First-principles data

According to r²SCAN, ZnGa2GeAsP3 in Cmc21 has a density of 4.47 g/cc, a formation energy ΔEcp relative to the most competing phases of 9 meV per atom and an atomisation energy per atom of 3.39 eV/atom. At the r²SCAN with HSE06 band edges level, a vacancy on the Sr sublattice (V_Sr) in Sr4Nb2O9 in P6_3/m (4f (1/3, 2/3, z) with z = 0.14) (remark: further charges may be stable) shows a 0–0 transition energy for electron capture starting from charge state -1 of 3.66 eV, an avg. phonon energy (e⁻ capture at q = -1) of 56 meV, a lower limit of the Huang-Rhys parameter for electron capture at q = -1 of 23.7, a classical energy barrier to non-radiative electron capture by the defect in charge state -1 of 1.04 eV and an emission maximum assuming radiative electron capture by a center of charge -1 of 2.34 eV. At the r²SCAN+rVV10 level, SrAg2InSe4 in I-42m shows a rigidity modulus of 19.7 GPa, a Young's modulus of 52.2 GPa, a Poisson's ratio of 0.33, a density of 5.97 g/cc, a bulk modulus of 46.6 GPa and a universal anisotropy of 0.82. According to HSE06, the (001) surface of Cs2GeSe3 in C2/m (ending in half a plane of Se over CsGe, from the bulk band edges) has a surface electron affinity χ of 3.01 eV. At the r²SCAN+rVV10 level, C8H17NSSi in P-1 shows a formation energy of -0.12 eV/atom. At the r²SCAN+rVV10 level, PaOCl in R-3m shows a formation energy of -2.88 eV/atom. At the r²SCAN level, SrCaSnN in Cmcm shows an unscreened Drude plasma energy of 3.72 eV, a minimum unscreened plasma energy over polarizations of 0.54 eV, a lowest plasmon frequency of 12.03 eV, an interband absorption edge of 0.70 eV, a solar absorptance of an opaque sample of 53 % and a VLT (10 nm film) of 41 %. According to r²SCAN, SnV2O6 in P-31m has a density of 5.62 g/cc, a formation energy ΔEcp relative to the most competing phases of 52 meV per atom, an atomisation energy per atom of 5.62 eV/atom and a DOS at EF of 0.05 per eV per atom. At the r²SCAN+rVV10 level, Ba2ErInS5 in Cmc2_1 shows a NN In–S separation of 2.40 Å, a NN Er–S separation of 2.60 Å and a NN Ba–S separation of 3.14 Å. According to PET-OMAD-S (machine-learned potential), ordered CdSnS1.5Se0.5 in R3m (lattice fixed to that of Pb2Sn2S3Se) (remark: without LO-TO splitting) has an ω_max(Γ) of 218 cm-1. At the r²SCAN level, Zr2Ga in P6_3/mmc shows an ε2 at 3 eV excluding the intraband (Drude) term of 18 and an ε2 at 5 eV excluding the intraband (Drude) term of 11. According to r²SCAN, Sc5Ni4Ru in P4/mmm has a hyperbolic bandwidth of 0.00 eV and an average interband contribution to Im(ε) in the 800–2500 nm range of 27. According to r²SCAN+U+rVV10, InCrSbF6 in P1 has a compression modulus of 23 GPa. At the r²SCAN+U+rVV10 level, Cs2VIBr5 in I4mm shows an average net Bader charge per Cs atom of 0.85 e, an average net Bader charge per V atom of 1.72 e, an average net Bader charge per I atom of -0.50 e and an average net Bader charge per Br atom of -0.58 e. At the r²SCAN level, LaCuO3 in P4/mbm shows a La 5d orbital occupancy per atom of 1.1, a La 5d-band center vs. VBM (occupied states) of -3.17 eV, a La 4f orbital occupancy per atom of 0.2, a La 4f-band center vs. VBM (occupied states) of -2.16 eV, a Cu 3d orbital occupancy per atom of 8.9 and a Cu 3d-band center vs. VBM (occupied states) of -3.72 eV. At the r²SCAN+rVV10 level, the 119Sn Mössbauer spectrum of Ba2Sn3S8 in C2/m shows an average Mössbauer isomer shift (IS) referenced to CaSnO3 or SnO2 of 1.08 mm/s. According to MS2, zircon ErVO4 has a shear modulus (isotropic average) of 53.9 GPa, an E (polycrystalline average) of 144 GPa, a Poisson's ratio (polycrystalline average) of 0.337, an elastic modulus C11 of 259 GPa, an elastic modulus C12 of 58.3 GPa and an elastic modulus C13 of 97.0 GPa. Experimentally, it has a C11 of 256.6 GPa (Brillouin scattering), a C12 of 53 GPa (Brillouin scattering) and a C13 of 79 GPa (Brillouin scattering). At the r²SCAN level, the (001) facet of CoB in Pnma (top layer CoB, then CoB) shows a work function φ of 5.19 eV. At the HSE06 level, Si2Te3 in R-3 shows a computed bandgap of 2.01 eV. In experiments on Si2Te3 (hexagonal, P-31c), the band gap is 1.89 eV. At the OFR2 level, B2 PdCu in Pm-3m (remark: doubtful: the average over energy may be far from the value at the Fermi level itself, and can even change the other way) shows a DOS within ~0.2 eV of EF of 0.990 states/eV per atom. At the r²SCAN level, Pd7Ag in Fm-3m shows a compression modulus of 170 GPa. According to r²SCAN+U, Ba5Fe3F19 in I4/m has a largest sphere-integrated spin magnetic moment of 4.07 Bohr magnetons, an average spin splitting within 1 eV below the valence band maximum of 0.005 eV, a mean spin-splitting energy over the first 1 eV of the unoccupied bands of 0.00 eV and a ΔE (lowest non-altermagnetic order minus lowest altermagnetic order) of 0.0 meV per magnetic atom. At the r²SCAN level, Ca2Rh4AgSb3 in P-4m2 shows an unscreened Drude plasma energy of 3.57 eV, a minimum unscreened plasma energy over polarizations of 3.39 eV, a lowest plasmon frequency of 14.04 eV, a LSPR quality factor −ε′/ε″ (λ = 633 nm) of 0.31, a solar absorptance of an opaque sample of 42 % and a VLT (10 nm film) of 34 %. At the HSE03+SOC level, the (010) facet of TaNbMoP3 in Cm (8.2 Å thick film) shows a computed bandgap of 0.00 eV. According to r²SCAN+U, NaLi2PuCl6 in R3 has an average net Bader charge per Na atom of 0.89 e, an average net Bader charge per Li atom of 0.92 e, an average net Bader charge per Pu atom of 2.08 e and an average net Bader charge per Cl atom of -0.80 e. At the LDA+U level, Rb2Cu2HfS4 in C222 (+3% [001] uniaxial strain, lateral dimensions fixed) shows an E_strained − E_unstrained of 5.071 meV per atom and a σ (uniaxial, tension positive) of 2.391 GPa. According to LDA, KScTe2 in P6_3/mmc (lattice fixed to that of RbScTe2) has a lowest q = 0 optical phonon frequency ν_opt (minus sign if imaginary) of 28.61 cm-1. According to r²SCAN+D3(BJ), In3Te4 in R-3m (uniaxial [1-100] strain of -0.75%) has an average lateral strain of 0.250 %. At the r²SCAN+rVV10 level, PbTiSe3 in Pnma shows a compression modulus of 35 GPa. According to HSE06, L12 CrPt3 has an elastic modulus C44 of 68.43 GPa, a maximum local spin moment of 3.483 Bohr magnetons, a Poisson's ratio (Hill) of 0.409, a vL (polycrystal) of 3.825 km s⁻¹, a speed of sound (shear waves, polycrystal) of 1.499 km s⁻¹ and a Debye temperature from elastic constants of 206.0 K. In experiments on it, the ordered moment is 2.88 μB (for Cr, polarized neutron diffraction). At the r²SCAN+D3(BJ) level, Lu2S3 in R-3m ((0001) biaxial strain, ε∥ = +2%, ε⊥ = 0) shows a computed bandgap of 2.58 eV. As measured, unstrained Lu2S3 (corundum, R-3c) has a band gap of 3.18 eV. At the r²SCAN level, BaMg10Au2 in Fmmm shows an ε2 at 3 eV excluding the intraband (Drude) term of 6.0 and an ε2 at 5 eV excluding the intraband (Drude) term of 2.1.